- Rb$_{2}$NaCeAt$_{6}$ (space group Fm$\bar{3}$m): r2SCAN+rVV10 volume 49.9 Å³ per atom
- LuCo$_{6}$Ge$_{6}$ (space group P6/mmm): r²SCAN reflectance (450 nm) 48 %, reflectance (550 nm) 46 %, reflectance (633 nm) 44 %, reflectance (650 nm) 44 %
- body-centered cubic barium: HSE06 net magnetic moment 0.00 μB per atom
- HZO (space group Pc), Ga–Y complex (Ga$_\text{Hf}$–Y$_\text{Zr}$), an ordered alloy: r²SCAN (remark: the host may rearrange around Ga_Hf–Y_Zr(+2); the host may rearrange around Ga_Hf(+1); the host may rearrange around Y_Zr(+1)) binding energy (positive if they attract) (Ga_Hf(+1) + Y_Zr(+1) → Ga_Hf–Y_Zr(+2)) 0.69 eV
- C$_{14}$H$_{18}$ClN$_{3}$O$_{4}$ (space group P$\bar{1}$): r2SCAN+rVV10 computed band gap 2.38 eV
- Li$_{5}$AlS$_{4}$ (space group P2$_{1}$/m), neutral Al-on-S antisite defect (site 2 of 3), 40-atom cell: DD-RSH-CAM computed gap between filled and empty levels 2.123 eV, net spin moment of the cell 1 μB, largest spin moment on one atom 0.225 μB
- Nb$_{2}$TiMo$_{2}$ (space group I4/mmm): PET-OMat-S (machine-learned potential) lowest optical phonon at the zone centre (negative if imaginary) 87.71 cm⁻¹
- NaTlO$_{2}$ (space group R$\bar{3}$m), at 300 K: r²SCAN lattice thermal conductivity within one 100 nm grain (a) 5.1 W/(m K), lattice thermal conductivity within one 100 nm grain (b) 5.1 W/(m K), lattice thermal conductivity within one 100 nm grain (c) 1.9 W/(m K)
- BiSbAs (space group C2/m): r2SCAN+rVV10 electrons per atom (filled shells, Sb 5p) 3.1, band centre from the Fermi level (filled shells, Sb 5p) -3.72 eV, electrons per atom (filled shells, As 4s) 1.8, band centre from the Fermi level (filled shells, As 4s) -10.98 eV, electrons per atom (filled shells, As 4p) 3.5, band centre from the Fermi level (filled shells, As 4p) -3.20 eV
- ScTaRu$_{2}$ (space group P4/mmm): r²SCAN electrons per atom (filled shells, Sc 3d) 1.8, band centre from the Fermi level (filled shells, Sc 3d) -2.52 eV, electrons per atom (filled shells, Ta 5d) 3.7, band centre from the Fermi level (filled shells, Ta 5d) -3.57 eV, electrons per atom (filled shells, Ru 4d) 7.4, band centre from the Fermi level (filled shells, Ru 4d) -2.98 eV
- (100) KBiP2S7 surface (space group P21/c, monoclinic), S termination above S and BiS: r2SCAN+rVV10 outer atoms move out from slab middle (S) 0.03 Å
- HoCu4Cd (space group F-43m, cubic): r²SCAN mean Bader charge (Ho) 1.55 e, mean Bader charge (Cu) -0.36 e, mean Bader charge (Cd) -0.11 e
- Zr$_{4}$RhPd (space group P4/mmm): r²SCAN electrons per atom (filled shells, Zr 4d) 3.0, band centre from the Fermi level (filled shells, Zr 4d) -1.76 eV, electrons per atom (filled shells, Rh 4d) 8.3, band centre from the Fermi level (filled shells, Rh 4d) -2.98 eV, electrons per atom (filled shells, Pd 4d) 9.2, band centre from the Fermi level (filled shells, Pd 4d) -3.82 eV
- Ag$_{2}$Al$_{2}$Se$_{3}$S (space group C2), Al vacancy defect: r2SCAN with HSE06 band edges transition level above valence band (-1/-2) 1.23 eV, transition level below conduction band (-1/-2) 1.28 eV
- Fe$_{3}$Al$_{2}$Si$_{4}$ (space group Cmcm): HSE06+D3 lattice constant a 3.553 Å, lattice constant b 11.936 Å, lattice constant c 9.819 Å [measured: a = 3.669, b = 12.385, c = 10.147 Å (293 K, diffraction, on the paper's own axes)]
- ZrAuZn$_{4}$ (space group P6/mmm), +1.6% biaxial strain in the (11-20) plane, other dimensions held: r²SCAN mean distance to the nearest neighbour 2.635 Å, shortest distance from Zr to its first shell of neighbours 2.933 Å, longest distance from Zr to its first shell of neighbours 3.048 Å
- silver bismuth sulfide (space group R$\bar{3}$m), holes: HSE06+SOC highest power factor over relaxation time (300 K) 43 ×10¹⁰ W/(m K² s), highest power factor over relaxation time (600 K) 120 ×10¹⁰ W/(m K² s), highest power factor over relaxation time (900 K) 190 ×10¹⁰ W/(m K² s)
- Sr4PSbICl (space group P2/m): PBEsol mean electron effective mass 0.35 electron masses
- Ni(VO)$_{2}$(PO$_{4}$)$_{2}$ (space group P2$_{1}$/c): r2SCAN+U vibrational free energy (50 K) 90 meV/atom, vibrational free energy (100 K) 90 meV/atom, vibrational free energy (200 K) 83 meV/atom, vibrational free energy (298 K) 71 meV/atom, vibrational free energy (600 K) 1 meV/atom, vibrational free energy (1000 K) -143 meV/atom
- RbNaLiSb (space group R3m): r2SCAN+SOC valence spin splitting 0.00 meV, conduction spin splitting 0.00 meV, conduction spin splitting coefficient α 0.08 eV Å
- Fr2AgGaF6 (space group Fm-3m, cubic): r²SCAN r2SCAN gap without the coupling 3.35 eV
- ZrV$_{3}$Rh$_{12}$ (space group Im$\bar{3}$m): PBEsol volume 13.8 Å³ per atom
- Pa$_{2}$Fe$_{3}$Co (space group Cm): r²SCAN computed band gap 0.00 eV
- Ti3SbO2 (space group P-3m1): optB88-vdW density of states within about 0.2 eV of the Fermi level 0.858 states/eV per atom